r²SCAN run on GeSi2 (C2/m) finished: lowest optical phonon at the zone centre (negative if imaginary) = 110.9 cm⁻¹, mean linear thermal expansion coefficient at 300 K = 3.491 10⁻⁶/K, mean Grüneisen parameter at 300 K = 0.564, heat capacity at constant pressure at 300 K = 62.55 J/(mol K), entropy at 298.15 K = 68.70 J/(mol K)
GGA-PBEsol run on ordered Ta0.5Nb0.5C (Pmmn) finished: lowest optical phonon at the zone centre (negative if imaginary) = 116.8 cm⁻¹, mean linear thermal expansion coefficient at 300 K = 5.311 10⁻⁶/K, mean Grüneisen parameter at 300 K = 1.903, heat capacity at constant pressure at 300 K = 37.22 J/(mol K), entropy at 298.15 K = 37.74 J/(mol K)
r²SCAN run on magnesium aluminum boride Mg3AlB8 (P6/mmm) finished: lowest optical phonon at the zone centre (negative if imaginary) = 113.6 cm⁻¹, mean linear thermal expansion coefficient at 300 K = 8.637 10⁻⁶/K, mean Grüneisen parameter at 300 K = 1.448, heat capacity at constant pressure at 300 K = 194.2 J/(mol K), entropy at 298.15 K = 148.1 J/(mol K)
PET-OMAD-S (machine-learned potential) run on barium strontium gold antimonide BaSrAuSb (F-43m) finished: lowest optical phonon at the zone centre (negative if imaginary) = 38.34 cm⁻¹, mean linear thermal expansion coefficient at 300 K = 23.30 10⁻⁶/K, mean Grüneisen parameter at 300 K = 2.050, heat capacity at constant pressure at 300 K = 102.76 J/(mol K), entropy at 298.15 K = 217.52 J/(mol K)
GGA-PBEsol run on mercury bismuth arsenide HgBiAs (R3m) finished: lowest optical phonon at the zone centre (negative if imaginary) = 45.60 cm⁻¹, mean linear thermal expansion coefficient at 300 K = 29.48 10⁻⁶/K, mean Grüneisen parameter at 300 K = 1.403, heat capacity at constant pressure at 300 K = 77.04 J/(mol K), entropy at 298.15 K = 163.95 J/(mol K)
GGA-PBEsol run on indium tin selenide In2SnSe (I-42d) finished: lowest optical phonon at the zone centre (negative if imaginary) = 35.12 cm⁻¹, mean linear thermal expansion coefficient at 300 K = 5.800 10⁻⁶/K, mean Grüneisen parameter at 300 K = 0.559, heat capacity at constant pressure at 300 K = 97.08 J/(mol K), entropy at 298.15 K = 181.72 J/(mol K)
r²SCAN run on B4 magnesium sulphide (MgS), from an initial WZ structure finished: lowest optical phonon at the zone centre (negative if imaginary) = 92.87 cm⁻¹, mean linear thermal expansion coefficient at 300 K = 4.869 10⁻⁶/K, mean Grüneisen parameter at 300 K = 0.553, heat capacity at constant pressure at 300 K = 43.72 J/(mol K), entropy at 298.15 K = 50.16 J/(mol K); vs experiment: MgS (Fm-3m): heat capacity = 45.6 J/(mol K) (298.15 K, evaluated compilation), standard entropy = 50.33 J/(mol K) (298.15 K); MgS (cubic, Fm-3m): linear thermal expansion coefficient = 14.6 10⁻⁶/K
PET-OMAD-S (machine-learned potential) run on Ta-Cu-Ga compound TaCuGa2 (P4/mmm) finished: lowest optical phonon at the zone centre (negative if imaginary) = 63.18 cm⁻¹, mean linear thermal expansion coefficient at 300 K = 10.88 10⁻⁶/K, mean Grüneisen parameter at 300 K = 1.647, heat capacity at constant pressure at 300 K = 97.08 J/(mol K), entropy at 298.15 K = 148.16 J/(mol K)
r²SCAN run on Ag2GaAlS4 (I-4) finished: lowest optical phonon at the zone centre (negative if imaginary) = 35.15 cm⁻¹, mean linear thermal expansion coefficient at 300 K = 5.671 10⁻⁶/K, mean Grüneisen parameter at 300 K = 0.682, heat capacity at constant pressure at 300 K = 178.96 J/(mol K), entropy at 298.15 K = 260.24 J/(mol K)
r²SCAN run on ordered In0.4Ga0.2Al0.4N (I-4m2) finished: lowest optical phonon at the zone centre (negative if imaginary) = 84.62 cm⁻¹, mean linear thermal expansion coefficient at 300 K = 3.255 10⁻⁶/K, mean Grüneisen parameter at 300 K = 0.746, heat capacity at constant pressure at 300 K = 34.96 J/(mol K), entropy at 298.15 K = 33.40 J/(mol K)
PET-OMAD-S (machine-learned potential) run on cubic potassium cesium antimonide (CsK2Sb) finished: lowest optical phonon at the zone centre (negative if imaginary) = 51.47 cm⁻¹, mean linear thermal expansion coefficient at 300 K = 38.15 10⁻⁶/K, mean Grüneisen parameter at 300 K = 1.477, heat capacity at constant pressure at 300 K = 103.52 J/(mol K), entropy at 298.15 K = 213.80 J/(mol K)
r²SCAN run on AuCu2 (Immm) finished: lowest optical phonon at the zone centre (negative if imaginary) = 108.7 cm⁻¹, mean linear thermal expansion coefficient at 300 K = 15.31 10⁻⁶/K, mean Grüneisen parameter at 300 K = 2.459, heat capacity at constant pressure at 300 K = 75.00 J/(mol K), entropy at 298.15 K = 115.17 J/(mol K)
PET-OMAD-S (machine-learned potential) run on Ca3GaO (Pm-3m) finished: lowest optical phonon at the zone centre (negative if imaginary) = 120.1 cm⁻¹, mean linear thermal expansion coefficient at 300 K = 17.44 10⁻⁶/K, mean Grüneisen parameter at 300 K = 1.540, heat capacity at constant pressure at 300 K = 118.25 J/(mol K), entropy at 298.15 K = 159.20 J/(mol K)
GGA-PBEsol run on YInSe2 (R-3m) finished: lowest optical phonon at the zone centre (negative if imaginary) = 51.07 cm⁻¹, mean linear thermal expansion coefficient at 300 K = 19.30 10⁻⁶/K, thermal expansion coefficient across the c axis at 300 K = 14.46 10⁻⁶/K, thermal expansion coefficient along the c axis at 300 K = 28.99 10⁻⁶/K, mean Grüneisen parameter at 300 K = 1.654, heat capacity at constant pressure at 300 K = 99.84 J/(mol K)
PET-OMAD-S (machine-learned potential) run on ordered Ge0.25Si0.75O2 (P2/m) finished: lowest optical phonon at the zone centre (negative if imaginary) = 192.5 cm⁻¹, mean linear thermal expansion coefficient at 300 K = 4.585 10⁻⁶/K, mean Grüneisen parameter at 300 K = 1.189, heat capacity at constant pressure at 300 K = 45.42 J/(mol K), entropy at 298.15 K = 30.63 J/(mol K)
PET-OMAD-S (machine-learned potential) run on Ti2HfCN2 (I4/mmm) finished: lowest optical phonon at the zone centre (negative if imaginary) = 172.3 cm⁻¹, mean linear thermal expansion coefficient at 300 K = 6.930 10⁻⁶/K, mean Grüneisen parameter at 300 K = 1.772, heat capacity at constant pressure at 300 K = 113.64 J/(mol K), entropy at 298.15 K = 105.66 J/(mol K)
r²SCAN run on ordered Hf0.25Zr0.5Ti0.25O2 (Cmmm) finished: lowest optical phonon at the zone centre (negative if imaginary) = 84.98 cm⁻¹, mean linear thermal expansion coefficient at 300 K = 4.498 10⁻⁶/K, mean Grüneisen parameter at 300 K = 1.132, heat capacity at constant pressure at 300 K = 57.63 J/(mol K), entropy at 298.15 K = 55.50 J/(mol K)
PET-OMAD-S (machine-learned potential) run on layered hexagonal MgMoN2, external pressure of 3 GPa finished: lowest optical phonon at the zone centre (negative if imaginary) = 126.8 cm⁻¹, mean linear thermal expansion coefficient at 300 K = 5.365 10⁻⁶/K, thermal expansion coefficient across the c axis at 300 K = 4.364 10⁻⁶/K, thermal expansion coefficient along the c axis at 300 K = 7.367 10⁻⁶/K, mean Grüneisen parameter at 300 K = 1.471, heat capacity at constant pressure at 300 K = 66.64 J/(mol K)
PET-OMAD-S (machine-learned potential) run on gallium aluminum sulfide GaAlS3 (R3c) finished: lowest optical phonon at the zone centre (negative if imaginary) = 104.2 cm⁻¹, mean linear thermal expansion coefficient at 300 K = 9.742 10⁻⁶/K, mean Grüneisen parameter at 300 K = 1.336, heat capacity at constant pressure at 300 K = 111.75 J/(mol K), entropy at 298.15 K = 126.95 J/(mol K)
PET-OMAD-S (machine-learned potential) run on CuPt-ordered Ga2PAs (R3m) finished: lowest optical phonon at the zone centre (negative if imaginary) = 64.86 cm⁻¹, mean linear thermal expansion coefficient at 300 K = 5.590 10⁻⁶/K, thermal expansion coefficient across the c axis at 300 K = 8.762 10⁻⁶/K, thermal expansion coefficient along the c axis at 300 K = -0.753 10⁻⁶/K, mean Grüneisen parameter at 300 K = 0.679, heat capacity at constant pressure at 300 K = 91.00 J/(mol K); vs experiment: GaP0.5As0.5 (alloy, F-43m): linear thermal expansion coefficient = 5.91 10⁻⁶/K (lattice constant measurements)
PET-OMAD-S (machine-learned potential) run on ordered In0.25Al0.75Sb (P-4m2) finished: lowest optical phonon at the zone centre (negative if imaginary) = 44.18 cm⁻¹, mean linear thermal expansion coefficient at 300 K = 2.695 10⁻⁶/K, mean Grüneisen parameter at 300 K = 0.309, heat capacity at constant pressure at 300 K = 46.34 J/(mol K), entropy at 298.15 K = 71.60 J/(mol K)
GGA-PBEsol run on Hf-Mn-Ir compound Hf2MnIr (Fm-3m) finished: lowest optical phonon at the zone centre (negative if imaginary) = 157.4 cm⁻¹, mean linear thermal expansion coefficient at 300 K = 6.608 10⁻⁶/K, mean Grüneisen parameter at 300 K = 1.680, heat capacity at constant pressure at 300 K = 96.64 J/(mol K), entropy at 298.15 K = 137.56 J/(mol K)
r²SCAN run on B3PAsSb (Cm) finished: lowest optical phonon at the zone centre (negative if imaginary) = 154.9 cm⁻¹, mean linear thermal expansion coefficient at 300 K = 3.882 10⁻⁶/K, mean Grüneisen parameter at 300 K = 0.804, heat capacity at constant pressure at 300 K = 101.46 J/(mol K), entropy at 298.15 K = 92.58 J/(mol K)
PET-OMAD-S (machine-learned potential) run on SrMg2SbBi (P3m1) finished: lowest optical phonon at the zone centre (negative if imaginary) = 63.70 cm⁻¹, mean linear thermal expansion coefficient at 300 K = 14.30 10⁻⁶/K, thermal expansion coefficient across the c axis at 300 K = 7.485 10⁻⁶/K, thermal expansion coefficient along the c axis at 300 K = 27.92 10⁻⁶/K, mean Grüneisen parameter at 300 K = 1.170, heat capacity at constant pressure at 300 K = 121.40 J/(mol K)